Computed values

Formula  Space group  Case  Functional  Remark  Result  observed
TbNi(SO4)(OH)3  P212121  -  r²SCAN+U  -  S 3p orbital occupancy per atom 1.2; centre of gravity of the occupied S 3p states with respect to the top of the valence band -7.14 eV; O 2p orbital occupancy per atom 5.0; centre of gravity of the occupied O 2p states with respect to the top of the valence band -3.66 eV  -
PtCu  Fd-3m  (111) surface  DFT-r2SCAN  -  surface formation energy 1.60 J/m²  -
tetragonal CuNiFeF6  P42nm, #102  -  r²SCAN+U  -  Cu 3d orbital occupancy per atom 9.2; centre of gravity of the occupied Cu 3d states with respect to the top of the valence band -2.36 eV; Ni 3d orbital occupancy per atom 8.1; centre of gravity of the occupied Ni 3d states with respect to the top of the valence band -3.84 eV; Fe 3d orbital occupancy per atom 6.0; centre of gravity of the occupied Fe 3d states with respect to the top of the valence band -3.95 eV  -
monoclinic Sc3TeSe  P21/m, #11  -  DFT-r2SCAN  -  average volume per atom 22.6 Å³ per atom  -
NaBaFe4As4  Cmmm  -  DFT-r2SCAN  -  Ba 5d contribution to N(E_F) in states per eV per Ba atom 0.26; Fe 3d contribution to N(E_F) in states per eV per Fe atom 0.85; As 4s contribution to N(E_F) in states per eV per As atom 0.012; As 4p contribution to N(E_F) in states per eV per As atom 0.095  -
rhombohedral Bi6GaO12  R-3, #148  -  DFT-r2SCAN  -  ρλ along the worst axis 48.2 ×10⁻¹⁶ Ω m²; transport spin polarisation -2 %  -
monoclinic Na4H2O2BrCl  Pm, #6  -  DFT-PBEsol  -  effective mass of electrons 0.38 m_e  -
Tl2SnO3  Pnma  electrons  r²SCAN + spin-orbit coupling  -  S (300 K, doping 1e+18 cm⁻³) -358 uV/K; S (300 K, doping 1e+19 cm⁻³) -176 uV/K; S (300 K, doping 1e+20 cm⁻³) -107 uV/K; S (300 K, doping 1e+21 cm⁻³) -40 uV/K  -
monoclinic Pd2Pt8Ga  C2/m, #12  -  DFT-r2SCAN  -  DOS at E_F 1.07 per eV per atom  -
trigonal Rb3SrCd2Br9  P-3m1, #164  -  r²SCAN+rVV10  -  valence-band separation E_v1 − E_v2 0.00 eV  -
anti-CdI2-type Ta2C  -  -  DFT-r2SCAN  -  dimensionless electron–phonon coupling (EPC) strength λ 0.19; relative contribution of the three lowest phonon branches to λ 48 %; superconducting transition temperature 0.00 K; anisotropic T_c 0.00 K; Sommerfeld constant γ including the electron-phonon factor (1 + λ) 1.8 mJ/(K² mol of formula units); N_↑(E_F) + N_↓(E_F) 0.21 per eV per atom  superconducting temperature 3.26 K
Y3AlN4  Pca21  -  DFT-r2SCAN  -  mass density 5.25 g/cm3; decomposition energy (negative if stable) 91 meV/atom; cohesive energy E_c 6.17 eV/atom  -
orthorhombic SrHf2F11  Ibam, #72  -  DFT-HSE06  -  maximum absolute local magnetic moment on F (atomic-sphere integration) 0.17 Bohr magnetons  -
monoclinic Hf2V2C3  C2/m, #12  -  DFT-r2SCAN  -  elastic constant C11 380 GPa; elastic constant C12 126 GPa; elastic constant C13 146 GPa; elastic constant C22 442 GPa; elastic constant C23 76.6 GPa; elastic constant C33 423 GPa  -
AlGaTa2O8  Cm  -  DFT-HSE06  -  theoretical smallest valence-to-conduction band gap at the same k-point 6.083 eV  -
triclinic C48H20Cl4  P-1, #2  -  PET-MAD-S 1.6+D3(BJ) (machine-learned potential)  doubtful: the cell isn't fully relaxed  average volume per atom 10.6 Å³ per atom  volume 10.75 Å³/atom (200 K, diffraction)
NaBiW2O8  I-4  -  DFT-r2SCAN  -  mass density 7.61 g/cm3; decomposition energy (negative if stable) -11 meV/atom; cohesive energy E_c 5.66 eV/atom  -
monoclinic Y3Ni2Cu4  C2/m, #12  -  DFT-r2SCAN  -  Ni-site V_zz 3.70 ×10²¹ V/m²; η_Q(Ni) 0.28; Ni quadrupolar coupling constant C_Q (absolute value) 14.5 MHz; highest ν_NQR(Ni) 7.33 MHz  -
triclinic Ge7Si25  P1, #1  -  DFT-r2SCAN  signs depend on the cell's orientation  piezo coefficient d11 0.0 pC/N; piezo coefficient d12 0.0 pC/N; piezo coefficient d13 0.0 pC/N; piezo coefficient d14 0.0 pC/N; piezo coefficient d15 0.0 pC/N; piezo coefficient d16 0.0 pC/N  -
monoclinic BaNi2As2  C2/c, #15  -  DFT-r2SCAN  -  minimum nickel–arsenic bond distance d_min 2.30 Å; minimum barium–arsenic bond distance d_min 3.28 Å  -
brannerite-type CuV2O6  C2/m  -  r²SCAN+U  -  average Bader charge of Cu 1.36 e; average Bader charge of V 2.34 e; average Bader charge of O -1.01 e  -
NaTbSe2  R-3m  -  r²SCAN+rVV10  -  m_h* (ab plane) 0.59 m_e; effective mass of holes in the c direction 2.3 m_e  -
cubic Zn4TeSe3  P-43m, #215  -  r²SCAN+rVV10 and r²SCAN  -  Froehlich coupling parameter of the electron polaron 0.338; electron polaron binding energy 10 meV; e⁻ polaron eff. mass 0.14 m_e; dimensionless Fröhlich hole–phonon coupling constant 0.722; E_bind of the hole polaron 22 meV; m_pol (holes) 0.72 m_e  -
tetragonal BaSr3Ti4O12  I4mm, #107  n-type conduction  HSE06 + spin-orbit coupling  -  (PF/τ)_max (300 K) 11 ×10¹⁰ W/(m K² s); (PF/τ)_max (600 K) 39 ×10¹⁰ W/(m K² s); (PF/τ)_max (900 K) 73 ×10¹⁰ W/(m K² s)  -